Calculated properties

Compound  Space group  System  Functional  Remark  Result  measured
AgCu5P  #123  biaxial ε∥ = +2.4%, (100) plane  AM05  -  density of states within about 0.2 eV of the Fermi energy 0.355 states/eV per atom  -
Sb2SeS2  #166  -  GW (G₀W₀@r²SCAN)  -  calculated electronic band gap 0.81 eV  Sb2SeS2 (alloy, Pnma): band gap 1.42 eV (film, optical transmission)
Sr2Rh3Sn  R-3m  -  r²SCAN  -  first-neighbor distance r(Rh–Sn) 2.70 Å; first-neighbor distance r(Sr–Rh) 3.12 Å  -
Co2B  Fddd  -  GGA-PBEsol  -  majority-spin plasma energy 2.9 eV; majority-spin density of states at the Fermi level 0.25 per eV per atom; λ (majority spin) 0.26; transport e-ph coupling strength of majority-spin electrons 0.26; plasma frequency of the minority-spin carriers 1.4 eV; N(EF) for minority spin 0.59 per eV per atom  -
Sc2Se3  Fddd  -  r²SCAN+rVV10  -  magnetic moment per atom 0.00 μB per atom  -
CoPt  P4/nmm  on the lattice of RuPt  GGA-PBEsol  -  lowest zone-center optical phonon frequency (negative if imaginary) 63.31 cm-1  -
MgHgZn2Te4  #38  -  EV93  -  calculated smallest valence-to-conduction band gap at the same k-point 0.966 eV  -
MgZnAl3  #11  -  r²SCAN  -  ε2^inter(0.5 eV) 185; ε2^inter(0.75 eV) 137; ε2^inter(1 eV) 85; ε2^inter(1.25 eV) 66; ε2^inter(1.5 eV) 49; ε2^inter(2 eV) 24  -
Ga2BiSb  #122  -  r²SCAN+rVV10  -  ε2^inter(3 eV) 16; ε2^inter(5 eV) 10  -
ScCuSi  #189  -  r²SCAN  -  volumetric mass density 4.90 g cm⁻³; E_hull (compound itself excluded from the hull) -46 meV per atom; cohesive energy 4.89 eV per atom; density of states at the Fermi level 0.16 per eV per atom  density 4.85 g/cm³ (Fe2P type, X-ray density, X-ray powder diffraction)
PbSm2ZrO7  #13  (010) facet  r²SCAN  4f levels left out  surface IP 6.05 eV  -
Sr2MnHfO6  C2/m  -  r²SCAN+U  -  3d orbital population per Mn atom (occupied states) 4.8; manganese 3d band centre (filled states only, valence band top at zero) -3.86 eV; 5d orbital population per Hf atom (occupied states) 1.8; hafnium 5d band centre (filled states only, valence band top at zero) -3.14 eV; 2p orbital population per O atom (occupied states) 5.1; oxygen 2p band centre (filled states only, valence band top at zero) -2.13 eV  -
RuZnSn  #139  -  r²SCAN  elastically unstable  C13 106 GPa; C33 233 GPa; C44 91.3 GPa; C66 89.3 GPa  -
Tl2MnU2Se6  #12  -  r²SCAN+rVV10  -  E_f -1.11 eV per atom  -
In3GaBi  #11  -  r²SCAN+rVV10  -  abs(CQ) for Bi 151 MHz; max. NQR freq. (Bi) 23.3 MHz  -
Ba(O2)F  #8  -  r²SCAN  -  avg. Bader charge (Ba) 1.69 e; avg. Bader charge (O) -0.43 e; avg. Bader charge (F) -0.84 e  -